r²SCAN + SOC run on HgMoO4 in C2/c, electrons finished: S at carrier concentration 1e+18 cm⁻³ and T = 300 K = -596 μV K⁻¹, S at carrier concentration 1e+19 cm⁻³ and T = 300 K = -399 μV K⁻¹, S at carrier concentration 1e+20 cm⁻³ and T = 300 K = -215 μV K⁻¹, S at carrier concentration 1e+21 cm⁻³ and T = 300 K = -100 μV K⁻¹
HSE06 run on α-quartz SiO₂, C on the Si site adjacent to the O vacancy (CSi–VO) (remark: some electrons of C_Si–v_O(-3) may be the host's own; C_Si–v_O(-3) may not be converged; some electrons of C_Si(-2) may be the host's own; the host may rearrange around C_Si(-2)) finished: binding energy (positive = bound) for EF at the CBM = 1.63 eV
r2SCAN run on ZrMn₆GaSn₅ in #187, (0001) surface, terminated by 2 Sn over Sn finished: work function = 4.55 eV
PBEsol run on KAsF₄ in #5, (001)-plane biaxial strain: +1.5%, cell clamped out of plane finished: softest optical mode frequency at q = 0 (negative if unstable) = 67.33 1/cm, ⟨ε∞⟩ = 2.182, isotropically averaged refractive index n(λ → ∞) = 1.477
PET-MAD-S 1.6 (machine-learned potential) run on La₂Ni₂O₅ in #84 finished: c44 = 46.33 GPa, Voigt-Reuss-Hill Poisson ratio ν_VRH = 0.318, isotropic aggregate VP = 5.584 km s⁻¹, polycrystalline shear wave velocity = 2.887 km s⁻¹, elastic Debye temperature θD = 408.3 K
r²SCAN + SOC run on Co₂Ni₅Pd₂ in #12 finished: magnetic anisotropy energy density = 0.74 MJ/m³, magnetic anisotropy energy (MAE) = 0.070 meV per magnetic atom, magnetic hardness parameter κ = 1.06, theoretical limit of the magnetic energy product (BH)_max = 164 kJ/m³, spin part of the magnetisation = 0.91 T
r2SCAN run on BeAl₂O₄ in #74 finished: ΔEf = -3.16 eV/atom [measured: BeAl2O4 (chrysoberyl, Pnma): formation enthalpy -2300.8 kJ/mol (298 K)]
r2SCAN run on Th₂RhP in #63 finished: ΔEf = -1.29 eV/atom
r2SCAN run on Ni8Ir2Zn in C2/m, 193Ir Mössbauer spectrum finished: δIS (Ir, rel. to Ir metal) = 0.83 mm/s
rVV10 run on SnIn₆Te₁₀ in #166 finished: near-Fermi-level density of states (DOS, window half-width ≈ 0.4 eV) = 0.420 states/eV per atom
r2SCAN run on Ag₃Cu₃P₂S₈ in #1 finished: r2SCAN Eg w/o SOC = 1.46 eV [measured: Ag1.5Cu1.5PS4 (alloy, Pmn21): band gap 2.37 eV (diffuse reflectance)]
r²SCAN-L run on CoNiB in Fdd2 (remark: doubtful: it includes the strain energy of another functional's geometry) finished: ΔEf = -0.17 eV/atom
r2SCAN run on Sc₄CoZn₃ in #123 finished: maximum ρλ over the transport axes = 28.0 ×10⁻¹⁶ Ω m²
r²SCAN+rVV10 run on RhC2O5 in Pca21 finished: ρ = 3.38 g/cm3, decomposition energy (negative if stable) = 79 meV/atom, cohesive energy = 5.59 eV/atom
r2SCAN run on YPt₄Sn₁₂ in #204 finished: electric field gradient (EFG) Vzz at yttrium nuclei = 0.00 ×10²¹ V/m², electric field gradient (EFG) Vzz at tin nuclei = -10.6 ×10²¹ V/m², asymmetry parameter of the electric field gradient at Sn = 0.63
HSE06 run on VO₂ in #12 finished: maximum absolute local magnetic moment on V (atomic-sphere integration) = 0.78 μ_B